DFT results

When CaMg2Ag3 (P4/mmm) is calculated with HSE12, the lowest ω_opt(Γ) (< 0 if imaginary) is 67.08 cm-1.

When alpha-lanthanum disulfide is calculated with HSE06, the mean atomic volume is 23.0 Å³/atom. In the lab, LaS2 (Pnma) shows a volume of 22.93 Å³/atom (diffraction).